PdNi2AgCu2 [Cmmm, No. 65]; PBEsol; ΔEf 0.38 eV per atom
Sc4NiRu3 [P4/mmm, No. 123]; r2SCAN; ΔEf -0.59 eV per atom
Sr2CuGa3 [Pmm2]; PET-OMAD-S (machine-learned potential); ΔEf -0.39 eV per atom
ordered Zr3Ga0.5Al0.5 [P-6m2, No. 187]; PBEsol; ΔEf -0.32 eV per atom
Ga13Sb8P5 [I-4, No. 82]; r2SCAN; ΔEf -0.30 eV per atom
MgMnP4O12 [C2/c, No. 15]; r2SCAN+U; ΔEf -2.56 eV per atom
SrMnGeO5 [Pbam, No. 55]; r2SCAN+U; ΔEf -2.31 eV per atom
TiCo2P2 [P-3m1, No. 164]; PET-OMat-S (machine-learned potential); ΔEf -0.84 eV per atom
TiWCo5NiAl4 [Pmmm, No. 47]; r2SCAN (remark: doubtful: it includes the strain energy of another functional's geometry); ΔEf -0.36 eV per atom
Ba21P4S14 [C2/m, No. 12]; r2SCAN+rVV10; ΔEf -2.05 eV per atom
half-Heusler HfIrBi; PBEsol; ΔEf -0.59 eV per atom
Pd3Pb [Pm-3m, No. 221]; SCAN; ΔEf -0.26 eV per atom [observed: formation enthalpy -118.4 kJ/mol (high-temperature direct synthesis calorimetry)]
SbTaO4 [Pnc2]; HSE06; ΔEf -2.15 eV per atom
Y5GaS4 [Cmcm, No. 63]; r2SCAN+rVV10; ΔEf -2.00 eV per atom
SrLa2Al2Ge4 [P1, No. 1], ordered, space group P1; PET-MAD-S 1.6 (machine-learned potential); ΔEf -0.70 eV per atom
Sr4PdZn3 [Pmm2, No. 25]; r2SCAN; ΔEf -0.33 eV per atom
Tl3MnPu2Te6 [C2/m, No. 12]; r2SCAN+rVV10; ΔEf -0.81 eV per atom
IrRhSn4 [P4/mmm, No. 123]; PBEsol; ΔEf -0.38 eV per atom
NaSrP [P-62m]; r2SCAN; ΔEf -0.99 eV per atom
Ca3Ga4O9 [Cmm2, No. 35]; r2SCAN; ΔEf -2.57 eV per atom
Rb2MnCl4Br2 [I4/mmm, No. 139]; rSCAN (remark: doubtful: it includes the strain energy of another functional's geometry); ΔEf -1.63 eV per atom
Mg4ZnGa [I422, No. 97]; HSE06; ΔEf -0.09 eV per atom
ordered SnS0.25Se0.75 [Pmmm, No. 47]; SevenNet-0 (machine-learned potential); ΔEf -0.43 eV per atom
Ba3Au8Sn3 [C2/m, No. 12]; PET-OMat-S (machine-learned potential); ΔEf -0.57 eV per atom